Computed values

- Cs3Sb2Br9 (cesium antimony bromide) [P-3m1]: r2SCAN+rVV10 bulk modulus 16 GPa [expt.: bulk modulus 13.1 GPa (trigonal layered halide perovskite, powder, high-pressure synchrotron XRD)]
- Cu3LaY2 [P4/mmm]: r²SCAN bulk modulus 68 GPa
- PdPt2Sb2 [R-3m]: PBEsol bulk modulus 144 GPa
- PdTi3 [Pm-3n]: PBEsol bulk modulus 151 GPa
- HfLi2MgO4 [P2/c]: r²SCAN bulk modulus 114 GPa
- Mn11NiP23N [P1]: r²SCAN bulk modulus 106 GPa
- Rb2LiTbCl6 [Fm-3m]: r2SCAN+rVV10 bulk modulus 27 GPa
- La6TiGe2S14 [P3]: r²SCAN bulk modulus 64 GPa
- Sc4Ru7As6 [Im-3m]: r²SCAN bulk modulus 183 GPa
- quartz-type boron arsenate [P3121]: r²SCAN bulk modulus 87 GPa [expt.: BAsO4 (I-4): bulk modulus 49 GPa (powder, high-pressure X-ray diffraction)]
- AsBGa2P2 [I-4m2]: r²SCAN bulk modulus 100 GPa
- LaMgPd4 [F-43m]: r²SCAN bulk modulus 118 GPa